First-principles data

MnFe3 in P4/mmm by r2SCAN → density of states N(E) averaged over approximately EF ± 0.2 eV 0.602 states/eV per atom, Fermi velocity averaged over the Fermi surface 3.255 10⁵ m/s, electron spin polarization in an energy window around EF 26.36 %, largest atomic spin magnetic moment 2.545 μB
δ-titanium hydride, at a pressure of 4 GPa by PBE → density of states N(E) averaged over approximately EF ± 0.2 eV 0.569 states/eV per atom, Fermi velocity averaged over the Fermi surface 1.930 10⁵ m/s
NbW in Cmme by revPBE → density of states N(E) averaged over approximately EF ± 0.2 eV 0.616 states/eV per atom, Fermi velocity averaged over the Fermi surface 6.302 10⁵ m/s
TaSe2 in P63/mmc, sheet, 3 layers by PBE+D3(BJ) → density of states N(E) averaged over approximately EF ± 0.2 eV 0.805 states/eV per atom
cubic Li (lithium) in No. 225 by PBEsol → density of states N(E) averaged over approximately EF ± 0.2 eV 0.496 states/eV per atom, Fermi velocity averaged over the Fermi surface 7.961 10⁵ m/s, isotropic shear modulus μ (Hill approximation) 5.67 GPa, Hill-averaged Young's modulus 14.93 GPa, C11 16.15 GPa, C12 12.43 GPa [measured: Li (Im-3m): Young's modulus 7.82 GPa (acoustic pulse-echo); Li (bcc, Im-3m): shear modulus 4.3 GPa]
beta-tin, (001)-plane biaxial strain: +4.5% by LDA → density of states N(E) averaged over approximately EF ± 0.2 eV 0.527 states/eV per atom, Fermi velocity averaged over the Fermi surface 12.39 10⁵ m/s
Pd in Fm-3m by PBEsol → density of states N(E) averaged over approximately EF ± 0.2 eV 2.120 states/eV per atom, Fermi velocity averaged over the Fermi surface 2.958 10⁵ m/s, isotropic shear modulus μ (Hill approximation) 53.21 GPa, Hill-averaged Young's modulus 146.9 GPa, C11 245.6 GPa, C12 182.9 GPa [measured: shear modulus 50 GPa, Young's modulus 117 GPa (99.5% purity), C11 234.1 GPa (0 K, adiabatic), C12 177.1 GPa (single crystal, 293 K, ultrasonic)]
tetragonal Hf2Si (dihafnium silicide) in No. 140 by rSCAN → density of states N(E) averaged over approximately EF ± 0.2 eV 0.352 states/eV per atom
antiperovskite CdCNi3 in No. 221 by PBEsol → density of states N(E) averaged over approximately EF ± 0.2 eV 0.815 states/eV per atom, isotropic shear modulus μ (Hill approximation) 71.28 GPa, Hill-averaged Young's modulus 192.2 GPa, C11 353.6 GPa, C12 139.1 GPa, C44 53.91 GPa
cubic Ni2AgIn in No. 225 by LDA → density of states N(E) averaged over approximately EF ± 0.2 eV 0.584 states/eV per atom, Fermi velocity averaged over the Fermi surface 5.499 10⁵ m/s
tetragonal TiTaAl2 in No. 123 by r2SCAN → density of states N(E) averaged over approximately EF ± 0.2 eV 0.598 states/eV per atom
Ni2GeSi in Pmm2 by r2SCAN → density of states N(E) averaged over approximately EF ± 0.2 eV 0.278 states/eV per atom, Fermi velocity averaged over the Fermi surface 6.120 10⁵ m/s, unscreened plasma energy averaged over polarisation directions 5.343 eV, (ρλ)_avg over directions 12.97 10⁻¹⁶ Ω m²
α-MoB2 in P6/mmm, at 15 GPa by r2SCAN → density of states N(E) averaged over approximately EF ± 0.2 eV 0.445 states/eV per atom, Fermi velocity averaged over the Fermi surface 7.099 10⁵ m/s
hexagonal TaNb2CN2 in No. 187 by r2SCAN → density of states N(E) averaged over approximately EF ± 0.2 eV 0.396 states/eV per atom
YMgGe in P63/mmc, on the lattice of YAuGe by PBE → density of states N(E) averaged over approximately EF ± 0.2 eV 0.537 states/eV per atom
trigonal Sb2Al2P3As in No. 156 by LAK → density of states N(E) averaged over approximately EF ± 0.2 eV 0.366 states/eV per atom
γ-VH2 in Fm-3m by PBEsol → density of states N(E) averaged over approximately EF ± 0.2 eV 0.453 states/eV per atom, Fermi velocity averaged over the Fermi surface 3.555 10⁵ m/s, unscreened plasma energy averaged over polarisation directions 5.169 eV, (ρλ)_avg over directions 7.051 10⁻¹⁶ Ω m²
tetragonal NbRuRhGa in No. 99 by vdW-DF2 → density of states N(E) averaged over approximately EF ± 0.2 eV 0.707 states/eV per atom, Fermi velocity averaged over the Fermi surface 3.724 10⁵ m/s
AuIn2 in Fm-3m by PBE+SOC → density of states N(E) averaged over approximately EF ± 0.2 eV 0.360 states/eV per atom, Fermi velocity averaged over the Fermi surface 11.07 10⁵ m/s
cubic SnAs (tin arsenide) in No. 225, using the SnP cell parameters by AM05 → density of states N(E) averaged over approximately EF ± 0.2 eV 0.280 states/eV per atom, Fermi velocity averaged over the Fermi surface 16.31 10⁵ m/s
TaMoN2 in Pmm2 by PBE → density of states N(E) averaged over approximately EF ± 0.2 eV 0.389 states/eV per atom, Fermi velocity averaged over the Fermi surface 4.343 10⁵ m/s
cubic W (tungsten) in No. 229 by PBEsol → density of states N(E) averaged over approximately EF ± 0.2 eV 0.462 states/eV per atom, Fermi velocity averaged over the Fermi surface 8.221 10⁵ m/s, isotropic shear modulus μ (Hill approximation) 157.7 GPa, Hill-averaged Young's modulus 407.4 GPa, C11 548.6 GPa, C12 213.8 GPa [measured: shear modulus 161 GPa (bcc), Young's modulus 411 GPa (bcc), C11 522.39 GPa (cubic, single crystal, 297 K), C12 198 GPa (cubic, single crystal, 293 K)]
tetragonal TiAl (titanium aluminide) in No. 141 by LDA (remark: doubtful: the average over energy may be far from the value at the Fermi level itself, and can even change the other way) → density of states N(E) averaged over approximately EF ± 0.2 eV 0.614 states/eV per atom
orthorhombic Sr2PdS3 in No. 71 by TPSS → density of states N(E) averaged over approximately EF ± 0.2 eV 0.326 states/eV per atom
Ni3N in P6322, (11-20) surface, 11.5 Å film by PBEsol → density of states N(E) averaged over approximately EF ± 0.2 eV 0.767 states/eV per atom
cubic zirconium nitride, (001)-plane biaxial strain: -0.75% by WC → density of states N(E) averaged over approximately EF ± 0.2 eV 0.319 states/eV per atom, Fermi velocity averaged over the Fermi surface 10.58 10⁵ m/s, strain energy per atom 2.690 meV per atom, mean in-plane stress σ∥ (positive = tensile) -4.845 GPa
hexagonal rhenium diboride in No. 194, +0.5% strain applied along the [0001] axis by WC → density of states N(E) averaged over approximately EF ± 0.2 eV 0.215 states/eV per atom
B2 AuZn in Pm-3m, +1% uniaxial strain along [111], other dimensions held by WC → density of states N(E) averaged over approximately EF ± 0.2 eV 0.235 states/eV per atom, Fermi velocity averaged over the Fermi surface 15.18 10⁵ m/s, unscreened plasma energy averaged over polarisation directions 9.474 eV, Drude ħω_p (ab-plane component) 9.465 eV, c-axis unscreened plasma energy 9.494 eV, (ρλ)_avg over directions 8.138 10⁻¹⁶ Ω m²
PbTiSe3 in P4mm by PBEsol → density of states N(E) averaged over approximately EF ± 0.2 eV 0.135 states/eV per atom
CoCu in P-6m2, (11-20) surface, 4.9 Å film by PBEsol → density of states N(E) averaged over approximately EF ± 0.2 eV 1.164 states/eV per atom, electron spin polarization in an energy window around EF -63.14 %, largest atomic spin magnetic moment 1.818 μB
tetragonal NbTa2C3 in No. 139, using the ZrTa2C3 cell parameters by r2SCAN → density of states N(E) averaged over approximately EF ± 0.2 eV 0.284 states/eV per atom, unscreened plasma energy averaged over polarisation directions 6.849 eV, Drude ħω_p (ab-plane component) 7.841 eV, c-axis unscreened plasma energy 4.213 eV, (ρλ)_avg over directions 9.136 10⁻¹⁶ Ω m², ρλ perpendicular to the c-axis 7.073 10⁻¹⁶ Ω m²
hexagonal NiTe (nickel(II) telluride) in No. 194, using the PdTe cell parameters by r2SCAN+rVV10 → density of states N(E) averaged over approximately EF ± 0.2 eV 0.716 states/eV per atom, Fermi velocity averaged over the Fermi surface 4.315 10⁵ m/s, largest atomic spin magnetic moment 0.001 μB